First-principles data

Formula	Space group	Case	Functional	Remark	Result	experiment
MgNi₂O₃ (magnesium nickel oxide)	No. 164	at a temperature of 600 K	r2SCAN+U	-	lattice thermal conductivity along the a axis within a single 100 nm grain 8.4 W/mK; lattice thermal conductivity along the b axis within a single 100 nm grain 8.4 W/mK; c-axis lattice thermal conductivity of a single 100 nm grain 5.5 W/mK	-
intermetallic NpNi₄Au	No. 216	-	r2SCAN	-	shortest Ni–Ni bond length 2.44 Å; nearest-neighbour Ni–Au distance 2.87 Å; nearest-neighbour Np–Ni distance 2.88 Å	-
intermetallic ZrCu₅	No. 191	-	r2SCAN	-	CIELAB lightness 81; CIELAB a* 2; CIELAB b* 5; chroma in the CIE L*a*b* colour space 6	-
hexahydroborite (Ca[B(OH)₄]₂·2H₂O)	-	p-type transport	HSE06+SOC	-	thermopower at 900 K for a doping level of 1e+18 cm⁻³ 833 μV K⁻¹; thermopower at 900 K for a doping level of 1e+19 cm⁻³ 635 μV K⁻¹; thermopower at 900 K for a doping level of 1e+20 cm⁻³ 437 μV K⁻¹; thermopower at 900 K for a doping level of 1e+21 cm⁻³ 241 μV K⁻¹	-
thorium nitride fluoride (ThNF)	No. 166	-	r2SCAN	-	electric field gradient (EFG) Vzz at thorium nuclei 8.18 ×10²¹ V/m²; asymmetry parameter η of the Th EFG tensor 0.00; absolute value of eQV_zz/h at the thorium nucleus 615 MHz; highest NQR transition frequency for Th 185 MHz; electric field gradient (EFG) Vzz at nitrogen nuclei -0.185 ×10²¹ V/m²; asymmetry parameter η of the N EFG tensor 0.00	-
Zr₄NbC₃N₂	No. 166	-	SG4	-	average volume per atom 12.0 Å³ per atom	-
Rb₂PdF₆ (rubidium palladium fluoride)	No. 225	fluorine self-interstitial (Fᵢ)	r2SCAN with HSE06 band edges	-	(0/−1) level relative to the valence band maximum 2.89 eV; (0/−1) level's depth below the conduction band minimum 1.72 eV	-
ScNiAlO4	Imma	neutral Sc-on-Ni antisite, 28-atom cell	PBEsol+DMFT	not the ground state	largest local d moment surviving at long times in the paramagnet 1.900 μB; maximum short-time (τ = 0) d-shell moment 1.940 μB	-
Ag2Si2O5	Pbcn	-	r2SCAN shifted to the HSE06 gap	-	zero-frequency electronic refractive index 1.75; clamped-ion dielectric permittivity ε(∞) 3.06; RI at 589 nm 1.78; birefringence Δn at long wavelengths 0.052; birefringence value (Δn) at λ = 589 nm 0.063; V-number 30	-
Sn3Pb2Si3	P3m1	at 3 GPa	r2SCAN	-	a 4.325 Å; cell length c 14.27 Å; volumetric mass density 6.138 g/cm³; mean nearest-neighbour (NN) spacing 2.594 Å; shortest Pb–neighbor distance in the first coordination shell 2.645 Å; longest Pb–X distance (X = first-shell neighbor) 2.872 Å	-
C4H10CaN2O10	C2/c	-	r2SCAN+rVV10	-	valence-band separation Ev1 − Ev2 0.00 eV	-
Li₂SrPuO₆ (lithium strontium plutonium oxide)	No. 148	-	r2SCAN	-	E_above_hull 144 meV atom⁻¹; atomization energy per atom 4.87 eV/atom; volumetric mass density 5.36 g/cm³; E_form (SOC) -2.427 eV/atom	-
V3N2	R-3c	-	r2SCAN	-	Im ε_inter at ħω = 3 eV 14; Im ε_inter at ħω = 5 eV 6.4	-
alpha-La₂WO₆	-	fluorine on the oxygen site (FO), site at 0 0.01 0.54, multiplicity 2, Wyckoff letter a	HSE06	further charges may be stable	(+1/0) level relative to the valence band maximum 3.75 eV; (+1/0) level's depth below the conduction band minimum 0.59 eV	-
Al₂AsP	No. 115	arsenic antisite on the phosphorus site (AsP), optimal growth conditions for forming the defect	r2SCAN with HSE06 band edges	-	defect formation energy with EF halfway between the VBM and CBM 0.01 eV	-
HgCd₃Te₄ (mercury cadmium telluride)	No. 115	vacancy on the mercury sublattice (VHg), optimal growth conditions for forming the defect	r2SCAN+rVV10 with HSE06 band edges	-	formation energy E_f of the defect with charge +2 for a Fermi level at the top of the valence band 1.41 eV; formation energy E_f of the defect with charge 0 for a Fermi level at the top of the valence band 1.39 eV; formation energy E_f of the defect with charge -1 for a Fermi level at the top of the valence band 1.71 eV; formation energy E_f of the defect with charge -2 for a Fermi level at the top of the valence band 2.15 eV	-
Eu₂PBr	No. 166	-	r2SCAN	-	⟨vF⟩ 0.522 10⁵ m/s; spin polarisation in the vicinity of the Fermi level 96.35 %; max. atomic spin moment ms 6.518 μB	-
a-Hf-Nb-Al-O (cation ratio Hf:Nb:Al = 59:23:18)	-	-	r2SCAN+rVV10	a learned potential made the glass; this method failed its lab check; its conductivities tend to be low	thermal conductivity (Allen-Feldman, 600 K) 1.03 W/mK	-
PN₂F₅	No. 1	-	rVV10	-	lowest zone-center optical phonon frequency (negative if imaginary) 28.55 1/cm	-
Na2C6O6S2Cl4·2H2O	P21/c	-	r2SCAN+rVV10 shifted to the HSE06 gap	-	direct absorption onset at α = 1 μm⁻¹ 4.05 eV; computed E_onset − Eg 0.17 eV; direct absorption onset at α = 10 μm⁻¹ 4.27 eV; absorption coefficient at 589 nm from direct transitions 0.00 per μm; η_max of an ideal 0.5 μm thick solar cell (direct transitions only) 0.0 %	-
BaNiO2	Cmcm	-	r2SCAN+U	-	average volume per atom 15.7 Å³ per atom	volume = 15.58 Å³/atom (diffraction)
Sc5In2Bi2	Cmce	-	r2SCAN+rVV10	-	shortest In–In bond length 2.90 Å; nearest-neighbour Sc–In distance 2.93 Å; nearest-neighbour Sc–Bi distance 3.02 Å	-
LaPd2In2	I4/mmm	-	r2SCAN	-	In 5s orbital occupancy per atom 1.1; normalized first moment of the occupied In 5s projected density of states about EF -5.84 eV; In 5p orbital occupancy per atom 2.1; normalized first moment of the occupied In 5p projected density of states about EF -3.00 eV	-
Zr₂TiSnS₂Se₆	No. 8	superlattice with a 2 + 2 repeat	r2SCAN+D3(BJ)	-	average distance from Sn to its 6 nearest neighbors 2.664 Å; average distance from Ti to its 6 nearest neighbors 2.542 Å	-
LiTl₃O₂ (lithium thallium oxide)	No. 12	-	r2SCAN	-	volumetric mass density 8.81 g/cm³; formation energy with respect to competing phases 16 meV atom⁻¹; atomization energy per atom 3.22 eV/atom	-
Rb₂CuPu₃O₁₂ (rubidium copper plutonium oxide)	No. 2	-	r2SCAN+U	-	absolute value of eQV_zz/h at the copper nucleus 71.4 MHz; highest NQR transition frequency for Cu 35.7 MHz	-
F4̄3m BeTe(110) grown on I4̄2d CdSnP₂(110)	-	-	r2SCAN+rVV10 with HSE06 band edges	not checked against measurements	valence-band offset (BeTe minus CdSnP₂) 0.00 eV; conduction-band offset (BeTe minus CdSnP₂) 1.19 eV	-
intermetallic Ru₄RhAl₅	No. 123	-	r2SCAN	-	Fermi-surface rms of the electron group velocity 0.57 ×10⁶ m/s; logarithmic moment ωln of the Eliashberg function 20 meV; Allen–Dynes root-mean-square phonon frequency ω2 23 meV; electron-phonon coupling constant λ times mean square phonon energy 190 meV²; λ-weighted median phonon energy 19 meV; phonon cutoff energy 46 meV	-
Ba₂AgAuO₄ (barium silver gold oxide)	No. 12	-	HSE06	-	average volume per atom 17.8 Å³ per atom	-
Ti₃₆N₄₃H	No. 146	spin-paired calculation	r2SCAN	-	volumetric mass density 4.82 g/cm³; atomization energy per atom 6.47 eV/atom; density of states at the Fermi level 0.282 per eV per atom	-
Ca₂Ge₃O₈	No. 12	-	r2SCAN	-	static relative permittivity 10.2	-
LiNbO3-type zinc metatitanate	-	hydrogen in an interstitial position (Hᵢ), optimal growth conditions for forming the defect	r2SCAN with HSE06 band edges	-	defect formation energy with EF halfway between the VBM and CBM 0.46 eV	-